DFT results

compound  space group  system  theory  calculated electronic band gap [eV]  observed
LaCu3O4  Pm-3n  -  PBEsol+D3(BJ)+U  0.00  -
K2HfTeO6  Fm-3m  +2.4% uniaxial strain along [001], other dimensions held  B3PW91  4.21  -
Ge2SiSe6  No. 122  -  G0W0 with spin-orbit coupling  2.87  -
cesium lithium neptunium bromide (CsLiNpBr6)  No. 163  -  r2SCAN+rVV10  1.75  -
SnNb2O6  C2/c  -3.6% uniaxial strain along [100]  HSE  2.47  unstrained SnNb2O6 (C2/c): band gap = 2.4 eV
rhombohedral P  -  +1% uniaxial strain along [1-100]  HSE06+D3(BJ)  0.00  unstrained P (black, Cmce): band gap = 0.31 eV (electrical and photoconductivity measurements)
TiGeO4  I-4m2  -  GGA-PBEsol  2.51  -
manganese cobalt selenide (MnCo2Se6)  No. 12  two-dimensional structure, 2 layers  HSE  0.00  -
potassium cerium thorium sulfide (K3Ce2ThS6)  No. 12  -  r2SCAN+rVV10  0.00  -
CuZnPS4  I-4  -  HSE  3.23  -
tungsten selenide (WSe2)  No. 187  -  HSE  1.89  WSe2 (P-6m2): optical gap = 1.66 eV (film, 1 layer, 300 K, micro-photoluminescence)
Rb2KIrF6  Fm-3m  -  ωB97X  9.83  -
Al2NP  No. 160  -3.6% biaxial strain in the (0001) plane  SCAN0  0.67  -
NiAs-type TiSe  -  +1% biaxial strain in the (11-20) plane  r²SCAN  0.00  -
magnesium tin telluride (Mg3SnTe4)  No. 121  -  HSE  1.43  -
Zr-Cu-Ru-Rh compound Zr8CuRuRh2  No. 139  -  PBEsol+DMFT  0.00  -
C14H8N2  No. 14  -  HSE  3.36  -
scandium molybdenum nitride (Sc3MoN4)  No. 217  -  HSE  1.58  -
GaBrF  No. 2  -  evGW0@PBEsol  4.73  -
iron boride (FeB4)  No. 58  +3% uniaxial strain along [010], other dimensions held  r²SCAN  0.00  unstrained FeB4 (Pnnm): band gap = 0 eV (a metal, no gap)
BaLa2GeSe2  No. 164  -  HSE  0.17  -
palladium platinum silicide (PdPt3Si4)  No. 2  -4.5% uniaxial strain along [100]  HISS+SOC  0.00  -
Mo0.875W0.125O3  No. 14  random solid solution  HSE  2.81  -
K2MgSnTe4  I-42m  -  HSE  1.62  -
wurtzite ZnPo  -  +1% biaxial strain in the (0001) plane  SG4  0.00  -
scandium nickel boride (ScNi2B2)  No. 139  -  r²SCAN  0.00  -
GeSi2C2Sn  I-4m2  -  GGA-PBEsol  0.00  -
Y3As2Bi  No. 164  P-3m1 order with 33% unlike pairs  HSE  0.00  -
RhCuSi  P4/nmm  -  HSE  0.00  -
BaNb(BO3)2  No. 148  -  HSE  1.79  -
copper scandium sulfide (CuScS2)  No. 12  -  r²SCAN  1.21  CuScS2 (P3m1): band gap = 1.8 eV (optical absorption)
Y4MgZn2Ga  R-3m  -  r²SCAN  0.00  -